crystal  symmetry  system  method  average volume per atom [Å^3/atom]  lab value
orthorhombic Cs$_{2}$KOsO$_{6}$ (cesium potassium osmium oxide)  Fmm2  -  HSE06  19.1  -
orthorhombic AgTaO$_{3}$ (silver tantalum oxide)  Pmmm  -  r²SCAN  16.0  AgTaO3 (R3c): volume = 12.10 Å³/atom (diffraction)
YSe2  P4/nmm  -  optB86b-vdW  22.6  -
monoclinic In$_{2}$Ga$_{3}$AlAs$_{6}$ (indium gallium aluminum arsenide)  Cm  -  GGA-PBEsol  24.4  -
cubic Mg$_{2}$Sn  -  -  LDA  24.5  volume = 25.80 Å³/atom (diffraction)
hexagonal LaAlSi (lanthanum aluminum silicide)  P$\bar{6}$m2  -  r²SCAN  23.1  -
hexagonal ScBeCH  P$\bar{6}$m2  -  r2SCAN+rVV10  7.9  -
rhombohedral Na$_{3}$Mg$_{2}$PCl$_{4}$  R$\bar{3}$m  -  r2SCAN+rVV10  22.5  -
zinc-blende ZnSe  F$\bar{4}$3m  at a pressure of 2 GPa  Stillinger-Weber (force field)  22.1  ZnSe (F-43m) at ambient pressure: volume = 22.55 Å³/atom (diffraction)
Ru2GeSi  P4/mmm  -  GGA-PBE  13.4  -
zinc-blende BP  F-43m  -1.5% biaxial strain in the (001) plane  GGA-PBEsol  11.3  unstrained BP (F-43m): volume = 11.77 Å³/atom (diffraction)
tetragonal NaTl$_{3}$ intermetallic  I4/mmm  -  r²SCAN  28.2  -